DFT results

compound & symmetry & system & functional & remark & result & measured \\
\hline
BiBa$_4$AsCl$_2$ & P2/m, No. 10 & - & r2SCAN+rVV10 & - & nearest-neighbour bond length d(Ba–As) 3.26 Å; nearest-neighbour bond length d(Ba–Cl) 3.34 Å; nearest-neighbour bond length d(Ba–Bi) 3.38 Å & - \\
Fe$_{3}$Co & Imma, orthorhombic & - & r²SCAN & - & calculated VBM–CBM gap 0.0 eV & - \\
TlBiSnCl$_{6}$ & P4$_{2}$nm, tetragonal & - & r2SCAN+rVV10 & - & V/N 33 Å^3/atom & - \\
Sc$_{3}$As$_{2}$S & Immm, orthorhombic & -2% biaxial strain parallel to (100) & MS0 & - & calculated VBM–CBM gap 0.0 eV & - \\
Na$_{2}$Ga$_{2}$GeO$_{6}$ & C2/m, monoclinic & Na vacancy defect, in the growth environment that most promotes this defect & r2SCAN with HSE06 band edges & further charges may be stable & formation energy ΔE$_{f}$ with the Fermi level at the center of the bandgap 0.55 eV & - \\
M-YNbO$_{4}$ & - & O vacancy defect, 8f position, fractional coordinates 0.25, 0.47, 0.2, synthesis conditions most favouring the defect & r2SCAN with HSE06 band edges & further charges may be stable & formation energy ΔE$_{f}$ with the Fermi level at the center of the bandgap -0.24 eV & - \\
Sc$_{5}$Si$_{3}$/InGaAs$_{2}$(001) interface & - & - & r²SCAN & - & specific interface energy γ$_{i}$ -0.64 J/m² & - \\
SrPt$_{3}$Al$_{2}$ & P6/mmm, hexagonal & - & PBEsol & - & enthalpy of formation -1.0 eV/atom & - \\
NaSmSe$_{2}$ & R-3m, rhombohedral & Sm vacancy defect & r2SCAN+rVV10 with HSE06 band edges & further charges may be stable; 4f levels left out & (3+/+) level relative to the valence band maximum 0.32 eV; (3+/+) level's depth below the conduction band minimum 2.22 eV; (+/2−) level relative to the valence band maximum 0.87 eV; (+/2−) level's depth below the conduction band minimum 1.67 eV; (2−/3−) level relative to the valence band maximum 1.14 eV; (2−/3−) level's depth below the conduction band minimum 1.40 eV & - \\
LaSc2Cu9 & P63/mmc & - & r²SCAN & - & density of electronic states at ε$_{F}$ 0.70 per eV per atom & - \\
Mn$_{2}$FeIr(212) surface & P4/mmm, tetragonal & - & r²SCAN & - & work function Φ 4.4 eV & - \\
RbCd(CO$_{3}$)F & P-6c2, hexagonal & - & r²SCAN & - & largest linear electro-optic coefficient 2.49 pm/V; max. electro-optic FOM (n³r) 11.0 pm/V; largest electro-optic n³r normalised to the permittivity along the field 1.60 pm/V & - \\
FeRuP4 & P2/m & electrons & HSE06 + spin-orbit coupling & - & Seebeck coefficient S at T = 900 K and doping concentration 1e+18 cm⁻³ -627 uV/K; Seebeck coefficient S at T = 900 K and doping concentration 1e+19 cm⁻³ -487 uV/K; Seebeck coefficient S at T = 900 K and doping concentration 1e+20 cm⁻³ -293 uV/K; Seebeck coefficient S at T = 900 K and doping concentration 1e+21 cm⁻³ -130 uV/K & - \\
Y$_{8}$PtCu$_{2}$ & C2/m, monoclinic & - & r²SCAN & - & EFG tensor eigenvalue V$_{zz}$ for Cu -4.57 ×10²¹ V/m²; (V$_{xx}$ − V$_{yy}$)/V$_{zz}$ at the Cu site 0.74; magnitude of the Cu quadrupole coupling constant 24.3 MHz; highest ν$_{NQR}$(Cu) 13.2 MHz & - \\
InAlS3 & C2/m & sheet, 2 layers & LDA & - & cleaving energy 0.2 J/m² & - \\
C8H8AgN3O3 & P-1 & - & r2SCAN+rVV10 & - & 2p-projected electron count per N site in the occupied bands 3.1; nitrogen 2p band centre (filled states only, valence band top at zero) -5.54 eV; 1s-projected electron count per H site in the occupied bands 0.6; hydrogen 1s band centre (filled states only, valence band top at zero) -6.29 eV & - \\
KLiBe2As2 & P-3m1 & - & r²SCAN & - & average QTAIM charge of K 0.75 e; average QTAIM charge of Li 0.89 e; average QTAIM charge of Be 1.54 e; average QTAIM charge of As -2.36 e & - \\
Mg2CoWO6 & P21/c & - & r2SCAN+U & - & elastic stiffness C11 261 GPa; elastic stiffness C12 116 GPa; elastic stiffness C13 97.1 GPa; elastic stiffness C22 342 GPa; elastic stiffness C23 120 GPa; elastic stiffness C33 193 GPa & - \\
Ca$_{2}$As & I4/mmm, tetragonal & - & r2SCAN+rVV10 & - & L* (CIELAB colour) 59; CIE a* 2; b* (CIELAB color) -9; C*$_{ab}$ 9 & - \\
Fe3Ni3Si2 & Pmmm & - & r²SCAN & - & total magnetic moment per atom 0.0 μB per atom & - \\
BiGaCrO$_{6}$ & P4$_{2}$nm, tetragonal & - & r²SCAN & - & largest local spin moment inside an integration sphere 1.66 μB; altermagnetic stabilisation energy, min E$_{other}$ − min E$_{AM}$ -5.1 meV per magnetic atom & - \\
W$_{7}$Ni & I4/mmm, tetragonal & fixed Ta$_{7}$Ni cell & r²SCAN & - & average nearest-neighbor distance ⟨d$_{NN}$⟩ 2.804 Å; mean distance between the W site and its first-shell neighbors 2.985 Å & - \\
Sr5Cr2N7 & P-1 & - & r²SCAN & - & hole mass m$_{h}$ at 11° off the b-axis 14 m_e; valence-band hole effective mass at an angle of 12° to the reciprocal axis c* 46 m_e & - \\
Hg$_{2}$Hf$_{2}$Zr$_{2}$N$_{3}$ & P-3m1, trigonal & - & r²SCAN & - & V/N 15 Å^3/atom & - \\
CoAsS & Pmn2$_{1}$, orthorhombic & - & HSE06 + spin-orbit coupling & - & intrinsic thermopower at 600 K 266 uV/K; intrinsic thermopower at 900 K 186 uV/K & - \\
ScMn6Sn4Ge2 & P6/mmm & - & r²SCAN & - & total magnetic moment per atom 0.0 μB per atom & - \\
TaMn$_{4}$PtC$_{2}$ & Immm, orthorhombic & - & PBEsol & - & V/N 10 Å^3/atom & - \\
MgAl2Se2S2 & P-4 & - & PET-OMat-S (machine-learned potential) & - & enthalpy of formation -1.1 eV/atom & - \\
BaSr2O & Fd-3m & - & r2SCAN+rVV10 & - & average QTAIM charge of Ba -0.20 e; average QTAIM charge of Sr 0.92 e; average QTAIM charge of O -1.63 e & - \\
B2 HfRu & - & - & PET-OMat-S (machine-learned potential) & - & V/N 17 Å^3/atom & volume = 16.90 Å³/atom (diffraction) \\
Gd$_{3}$FeO$_{6}$ & Cmc2$_{1}$, orthorhombic & - & r2SCAN+U & - & electron effective mass along c 7.1 m_e; electron effective mass along [100] 10 m_e; b-axis electron effective mass 28 m_e & - \\
Ag$_{2}$ZnSiTe$_{4}$ & I-4, tetragonal & - & Boltzmann equation in r2SCAN+rVV10 & - & fraction of the phonon thermal conductivity carried by interband tunneling at 300 K (r2SCAN BTE) 8.30 %; ratio of maximum to minimum directional lattice thermal conductivity at 300 K from the Boltzmann transport equation with the r2SCAN functional 1.14; lowest principal lattice thermal conductivity at 300 K from the phonon Boltzmann equation with r2SCAN force constants 1.00 W m-1 K-1; mean relative phonon linewidth at 300 K (BTE, r2SCAN) 3.78 %; directionally averaged lattice thermal conductivity κ$_{L}$ at 300 K from the r2SCAN phonon BTE 1.10 W m-1 K-1 & - \\